Formula & Space group & Case & Functional & Remark & Result & experiment \\
\hline
La$_{2}$AuGa$_{3}$ & Fmmm & - & r²SCAN & - & ε$_{1}$ at 633 nm 2.2; dielectric loss factor ε″ at 633 nm wavelength 13 & - \\
AgBiO2 & P21/m & - & vdW-DF3-opt2 & - & theoretical density 8.10 g/cm³; ΔE vs. competing phases 13 meV/atom & - \\
WSSe & Cm & - & HSE06+D3(BJ) & - & calculated smallest valence-to-conduction band gap at the same k-point 2.063 eV & WSSe (alloy, P63/mmc): optical gap 1.77 eV (1 layer, micro-photoluminescence peak) \\
Sr3Al2As4 & C2/c & at 600 K & r²SCAN+rVV10 & - & κ$_{L}$ ∥ a (within one 100 nm grain) 0.90 W/(m K); intragrain lattice thermal conductivity along b for a grain size of 100 nm 1.0 W/(m K); intragrain lattice thermal conductivity along c for a grain size of 100 nm 0.78 W/(m K) & - \\
amorphous Si74Zr21B5 oxide & - & - & r²SCAN+rVV10 & a learned potential made the glass & density (d) 2.817 g/cm³; E 66.037 GPa; mean cation coordination number 4.217; mean bond distance 1.720 angstrom; formation energy per atom -3.062 eV/atom & - \\
HfNiIr & Cmcm & - & r²SCAN & - & ε$_{1}$ at 633 nm 9.6; dielectric loss factor ε″ at 633 nm wavelength 28 & - \\
Na$_{2}$CuU$_{2}$S$_{6}$ & C2/c & - & r²SCAN & - & mean atomic volume 25 Å3/atom & - \\
CuMg$_{2}$(PO$_{4}$)$_{2}$ & P$\bar{1}$ & - & r²SCAN & - & mean onsite force constant of the copper atoms 224 N/m; mean onsite force constant of the magnesium atoms 169 N/m; mean onsite force constant of the phosphorus atoms 1014 N/m; mean onsite force constant of the oxygen atoms 356 N/m & - \\